B8Se6S9 (P63/m) by r2SCAN+rVV10, harmonic => r2SCAN ratio of the top to the bottom of the first phonon gap (1 if gapless) 1.07, zero-point energy (r2SCAN) 69.3 meV/atom, lattice vibrational entropy (r2SCAN, T = 298 K) 610 J/(mol K)
AlB2-type TaB2 (P6/mmm) by PBEsol => direction-averaged CLTE at 300 K 6.068 ×10⁻⁶ K⁻¹, average Grüneisen parameter at 300 K 1.906, heat capacity at 300 K under constant pressure 50.34 J/(mol K), entropy at 298.15 K 47.58 J/(mol K) [experimental value: linear thermal expansion coefficient = 8.2 10⁻⁶/K (300 to 1300 K), heat capacity = 48.12 J/(mol K) (298.15 K), standard entropy = 44.4 J/(mol K) (298 K)]
Nb by PBEsol => direction-averaged CLTE at 300 K 7.405 ×10⁻⁶ K⁻¹, average Grüneisen parameter at 300 K 1.711, heat capacity at 300 K under constant pressure 25.09 J/(mol K), entropy at 298.15 K 35.54 J/(mol K) [experimental value: linear thermal expansion coefficient = 7.39 10⁻⁶/K (bcc, 291 to 673 K, 99.92% pure), Grüneisen parameter = 1.58, heat capacity = 24.8 J/(mol K) (293 K), standard entropy = 36.5 J/(mol K) (bcc, 298 K, uncertain)]
A15 GaMo₃ by PBEsol => lowest Γ-point phonon frequency excluding acoustic modes (imaginary reported as negative) 143.2 cm^-1, direction-averaged CLTE at 300 K 6.259 ×10⁻⁶ K⁻¹, average Grüneisen parameter at 300 K 1.795, heat capacity at 300 K under constant pressure 94.24 J/(mol K), entropy at 298.15 K 112.48 J/(mol K)
NbMgN₂ (R3̄m) by PET-OMAD, harmonic (on a structure that the potential relaxed and DFT didn't) => upper-to-lower edge frequency ratio of the lowest phonon band gap (machine-learning potential, 1 if no gap) 1.09, zero-point energy from a machine-learned potential 68.8 meV/atom, vibrational entropy at 298 K by a learned potential 68.4 J/(mol K), constant-volume heat capacity C_V at 298 K (MLIP, harmonic approximation) 75.6 J/(mol K)
scheelite-type MoSrO₄ (I4₁/a) by PBEsol => lowest Γ-point phonon frequency excluding acoustic modes (imaginary reported as negative) 90.17 cm^-1, direction-averaged CLTE at 300 K 12.56 ×10⁻⁶ K⁻¹, average Grüneisen parameter at 300 K 1.219, heat capacity at 300 K under constant pressure 116.70 J/(mol K), entropy at 298.15 K 136.08 J/(mol K) [experimental value: linear thermal expansion coefficient = 11.5 10⁻⁶/K (powder, 298 to 1273 K, high-temperature X-ray diffraction), Grüneisen parameter = 0.995 (298 K, Hill average from single-crystal elastic constants, ultrasonic pulse), heat capacity = 116.2 J/(mol K) (300 K), standard entropy = 128.9 J/(mol K) (tetragonal, 298 K)]
NaK₇Se₃ (P6₃mc), element: K by r2SCAN+rVV10, harmonic, at constant volume => harmonic heat capacity C_V at 298 K (r2SCAN) 268 J/(mol K)
defect chalcopyrite Ga₂ZnSe₄ (I4̄) by PET-OMAD-S (machine-learned potential) => lowest Γ-point phonon frequency excluding acoustic modes (imaginary reported as negative) 77.43 cm^-1, direction-averaged CLTE at 300 K 10.97 ×10⁻⁶ K⁻¹, average Grüneisen parameter at 300 K 0.807, heat capacity at 300 K under constant pressure 166.60 J/(mol K), entropy at 298.15 K 254.73 J/(mol K) [experimental value: Ga2ZnSe4 (phase not stated): heat capacity = 166.6 J/(mol K) (300 K, smoothed values)]
HfBeF₆ (P1) by PBEsol, harmonic => edge ratio ν_high/ν_low of the lowest-frequency vibrational band gap calculated with PBEsol (1 if no gap opens) 1.1, PBEsol zero-point energy 64.9 meV/atom, vibrational entropy at 298 K (PBEsol) 169.6 J/(mol K)
Pd₄Ca₂GeAs (Pmn2₁) by PBEsol, quasi-harmonic to first order, at constant pressure => isobaric heat capacity C_p at 300 K (PBEsol) 197.6 J/(mol K)
ThCr2Si2-type Ir₂LaSi₂ by PBEsol with the coupling to phonons => Sommerfeld coefficient 7.37 mJ/(mol K²) [experimental value: Ir2LaSi2 (P4/nmm): Sommerfeld coefficient = 8.1 mJ/(mol K²) (from the heat capacity, on a polycrystal)]
NiV3S6 (P-1), double counting: fixed, kelvin: 600 by PBEsol+DMFT at 600 K with a fixed double counting => smaller of the magnetic-ion shares of the valence and conduction band edge states in DMFT, taken as 0 when no gap exists or a wide band sets it 0.0 %, electronic heat capacity coefficient by DMFT 44 mJ/(mol K²)
AgRb₃Cs₂Sb₂ (R3̄m) by r2SCAN+rVV10, harmonic => lattice vibrational entropy (r2SCAN, T = 298 K) 453.6 J/(mol K), lowest r2SCAN vibrational frequency among modes that double the unit cell (negative for an imaginary mode) 3 cm^-1, highest zone-centre mode frequency from r²SCAN, neglecting LO–TO splitting 195 cm^-1, avg. phonon freq. (DFT, r2SCAN) 67 cm^-1, zero-point energy (r2SCAN) 12.4 meV/atom, r2SCAN ratio of the top to the bottom of the first phonon gap (1 if gapless) 1.21
BeTe (F4̄3m) by PET-OMAD-S (machine-learned potential) => direction-averaged CLTE at 300 K 6.991 ×10⁻⁶ K⁻¹, average Grüneisen parameter at 300 K 0.795, heat capacity at 300 K under constant pressure 41.26 J/(mol K), entropy at 298.15 K 53.14 J/(mol K) [experimental value: linear thermal expansion coefficient = 7.66 10⁻⁶/K (zinc blende, 300 K)]
Pb₂CaSrTe₄ (P4/mmm) by r2SCAN, quasi-harmonic to first order, at constant pressure => heat capacity at constant pressure at 300 K (r2SCAN) 204.8 J/(mol K)
Li3AgBr4 (Pm-3m) by PBEsol (remark: doubtful) => average Grüneisen parameter at 300 K 2.111, heat capacity at 300 K under constant pressure 206.00 J/(mol K)
MgLi₂F₄ (C2/m) by a learned potential, harmonic, at constant volume, on a structure that the potential relaxed and DFT didn't => constant-volume heat capacity C_V at 298 K (MLIP, harmonic approximation) 136.5 J/(mol K)
Ta2VN3 (P-6m2) by PBEsol => entropy at 298.15 K 91.32 J/(mol K)
NaSiBO₄ (Pca2₁) by a learned potential, harmonic, on a structure that the potential relaxed and DFT didn't => upper-to-lower edge frequency ratio of the lowest phonon band gap (machine-learning potential, 1 if no gap) 1.22, zero-point energy from a machine-learned potential 104.0 meV/atom, vibrational entropy at 298 K by a learned potential 93.1 J/(mol K)
Nb₆Zr₃Ge₂C₇ (R3̄m) by PBEsol, quasi-harmonic to first order, at constant pressure, with the electrons' part, if any => isobaric heat capacity C_p at 300 K (PBEsol) 356 J/(mol K)
galena (PbS) by PBEsol => direction-averaged CLTE at 300 K 20.59 ×10⁻⁶ K⁻¹, average Grüneisen parameter at 300 K 2.349, heat capacity at 300 K under constant pressure 50.46 J/(mol K), entropy at 298.15 K 89.92 J/(mol K) [experimental value: linear thermal expansion coefficient = 19 10⁻⁶/K (galena, 300 K), Grüneisen parameter = 1.98 (polycrystal, 320 K), heat capacity = 50 J/(mol K) (galena), standard entropy = 91.2 J/(mol K) (298.15 K, evaluated compilation)]
RhNa₂O₃ (C2/m), double counting: following, kelvin: 600 by PBEsol+DMFT at 600 K => smaller of the magnetic-ion shares of the valence and conduction band edge states in DMFT, taken as 0 when no gap exists or a wide band sets it 0.0 %, electronic heat capacity coefficient by DMFT 30.6 mJ/(mol K²)
BeRe₆B₂ (Pbcn) by r2SCAN, harmonic, at constant volume => harmonic heat capacity C_V at 298 K (r2SCAN) 189.0 J/(mol K)
TlMnF₄·H₂O (C2/c) by harmonic phonons (r2SCAN+U, with PBEsol+U's Born charges) => vibrational entropy at 298 K (r2SCAN+U) 230.4 J/(mol K), lowest phonon frequency at cell-doubling wave vectors (r2SCAN+U, negative if imaginary) 20 cm^-1, first phononic bandgap edge ratio f_upper/f_lower from r2SCAN+U (1 when there is no gap) 1.05, r2SCAN+U maximum zone-center phonon frequency without the nonanalytic correction 3578 cm^-1, lowest phonon frequency ω_min in r2SCAN+U (negative if imaginary, otherwise set to 0) 0 cm^-1, lowest q = 0 optical phonon wavenumber at the r2SCAN+U level (negative for an unstable mode) 30 cm^-1